Computed values

tetragonal TaRe2C [I4/mmm] by DFT (r2SCAN) → energy of formation -0.25 eV per atom
orthorhombic Zr5Si2Sb2 [Cmce] by DFT (r2SCAN) → mean Bader basin volume (Zr) 15.9 Å³, mean Bader basin volume (Si) 22.6 Å³, mean Bader basin volume (Sb) 31.7 Å³
monoclinic NaAl2O2(PO4) [C2/c] by DFT (r2SCAN) → nearest neighbours (P–O) 1.53 Å, nearest neighbours (Al–O) 1.77 Å, nearest neighbours (Na–O) 2.36 Å
La3Pd4Sn6 [Pnma], 119Sn Mössbauer spectrum by DFT (r2SCAN) → mean isomer shift against CaSnO3 or SnO2 1.89 mm/s
cubic ErHO [F-43m] by hybrid DFT (HSE06) (remark: 4f levels left out) → computed band gap 5.04 eV
cubic CaMgRuH6 [F-43m] by DFT (r2SCAN) → nearest neighbours (Ru–H) 1.69 Å, nearest neighbours (Ca–H) 2.44 Å, nearest neighbours (Mg–H) 2.44 Å
monoclinic KCu3S2 [C2/m], based on the r2SCAN crystal structure by r2SCAN with independent particles and HSE06's gap, where absorption reaches 1 per μm (remark: by direct transitions alone, 0.17 eV above the indirect gap) → computed optical gap 1.70 eV [experimental value: band gap 1.46 eV (powder, UV-vis absorption)]
orthorhombic Sr4SiGeO8 [F222] by AK13 (remark: doubtful) → hole mass (harmonic mean over directions) 3.623 m_e
monoclinic In7P6Sb [Cm] by GW (G₀W₀@HSE06) → computed smallest direct gap 0.938 eV
lithium in aluminum at 750 K by DFT (r2SCAN) → free energy of segregation to grain boundaries -0.216 eV, segregation energy at the deepest site -0.215 eV, volume added per dissolved atom 0.277 Å³
NbTaV [Imma], +1.5% shear strain between [100] and [001] by SevenNet-l3i5 (machine-learned potential) → lowest optical phonon at the zone centre (negative if imaginary) 74.11 cm⁻¹
monoclinic Na3Y2ScSe6 [C2/m] by r2SCAN+rVV10 → mean electron mass 0.62 electron masses
orthorhombic TaCr2Co5 [Cmmm] by DFT (r2SCAN) → bulk modulus 267 GPa
monoclinic Ag2HgSnTe2S2 [C2], free carriers (electrons) by r2SCAN with spin–orbit coupling (remark: The undoped crystal's own electrons and holes change the coefficient by 10 μV/K or more up to 10¹⁸ per cm³ at 600 K and up to 10¹⁹ at 900 K, and the second set's often at heavier doping and lower temperature too. Those values hang on the gap, and on giving electrons and holes the same relaxation time. r2SCAN usually makes a gap too narrow. HSE06 gives these bands a gap of 0.58 eV) → Seebeck coefficient at 300 K (doping 1e+18 per cm³) -174 μV/K, Seebeck coefficient at 300 K (doping 1e+19 per cm³) -61 μV/K, Seebeck coefficient at 300 K (doping 1e+20 per cm³) -46 μV/K
cubic AuCu2Al [F-43m] by PET-OMAD-S (machine-learned potential) (remark: without LO-TO splitting) → top optical phonon 256 cm⁻¹
benitoite-type KMgP3O9, hydrogen at an interstitial site (H_{i}), optimal growth conditions for forming the defect by r2SCAN with HSE06 band edges → formation energy with Fermi level in mid gap 1.80 eV